Simulation summary

AuPCl4 (space group P21/c, no. 14); r²SCAN+rVV10; ΔHf -0.77 eV atom⁻¹
Na3Ni(CO3)(PO4) (space group P21/m, no. 11); r²SCAN+U; F_vib including zero-point energy at 50 K 85 meV atom⁻¹; F_vib including zero-point energy at 100 K 83 meV atom⁻¹; F_vib including zero-point energy at 200 K 74 meV atom⁻¹; F_vib including zero-point energy at 298 K 58 meV atom⁻¹; F_vib including zero-point energy at 600 K -25 meV atom⁻¹; F_vib including zero-point energy at 1000 K -188 meV atom⁻¹
W3Cr2 (space group P4/mmm, no. 123); PET-OMat-S (machine-learned potential); second-order elastic constant C44 107.7 GPa; VRH Poisson's ratio 0.304; longitudinal sound speed in the polycrystalline material 5.358 km/s; S-wave velocity of the polycrystalline material 2.843 km/s; elastic Debye temperature θD 389.1 K
Ca2PdZn (space group P4/mmm, no. 123); r2SCAN; magnitude of the Pd quadrupole coupling constant 34.2 MHz; highest zero-field quadrupole resonance frequency of the Pd nuclei 10.3 MHz; Vzz(Zn) -1.63 ×10²¹ V/m²; Zn-site field-gradient asymmetry parameter 0.00; magnitude of the Zn quadrupole coupling constant 4.79 MHz; highest zero-field quadrupole resonance frequency of the Zn nuclei 1.44 MHz
YGe2 (space group Cmcm); r²SCAN, from the optical spectrum; ωp,intra 5.34 eV
YbFe2O4 (space group C2/m, no. 12); r²SCAN+U; density of states at the Fermi energy 0.68 per eV per atom
Co2NiSn (space group P4/mmm, no. 123); SevenNet-l3i5 (machine-learned potential); ΔHf -0.02 eV atom⁻¹
Ba2ZrSnO6 (space group Fm-3m); HSE06; calculated smallest direct gap 5.90 eV; calculated band gap including spin-orbit coupling 5.85 eV; calculated smallest direct gap including spin–orbit coupling (SOC) 5.90 eV [measured: BaZr0.5Sn0.5O3 (alloy, Pm-3m): band gap 4.2 eV (UV-vis diffuse reflectance at room temperature)]
CaO; B3LYP; ΔHf -3.24 eV atom⁻¹ [measured: formation enthalpy -635.1 kJ/mol, or -3.291 eV/atom (cubic, 298 K)]
La2TeS2 (space group Immm); r²SCAN+rVV10 shifted to the HSE06 gap; n∞ 2.36; clamped-ion dielectric permittivity ε(∞) 5.59; optical constant n at 589 nm 2.55; long-wavelength Δn 0.213; birefringence at 589 nm 0.308; V-number 8.5
(10-14)-oriented ilmenite-type ZnTiO3 surface, top layer O, then 2 O, from the bulk band edges; r2SCAN; surface electron affinity 4.07 eV
BaTe3O8 (space group C2/c, no. 15), electrons; r²SCAN + SOC; absolute Seebeck coefficient S(T = 900 K) at doping level N = 1e+18 cm⁻³ -714 uV/K; absolute Seebeck coefficient S(T = 900 K) at doping level N = 1e+19 cm⁻³ -515 uV/K; absolute Seebeck coefficient S(T = 900 K) at doping level N = 1e+20 cm⁻³ -319 uV/K; absolute Seebeck coefficient S(T = 900 K) at doping level N = 1e+21 cm⁻³ -130 uV/K
spinel CdAl2S4 (space group Fd-3m), electrons; r²SCAN + SOC; peak relaxation-time-normalized power factor at 300 K 8.8 ×10¹⁰ W/(m K² s); peak relaxation-time-normalized power factor at 600 K 29 ×10¹⁰ W/(m K² s); peak relaxation-time-normalized power factor at 900 K 55 ×10¹⁰ W/(m K² s)
Ba(PF6)F (space group P-1, no. 2), Ba interstitial; r²SCAN with HSE06 band edges (remark: further charges may be stable); charge-state transition level (+2/0) referenced to the VBM 4.39 eV; charge-state transition level (+2/0) under the CBM 4.29 eV
Li2MgHgF8 (space group Cmmm, no. 65); r2SCAN; a-axis hole effective mass 1.4 m0; hole effective mass along the b axis 11 m0; hole effective mass along c 30 m0
La6Sc2SO (space group Fm-3m, no. 225); MACE-MPA-0 (machine-learned potential); ΔHf -0.91 eV atom⁻¹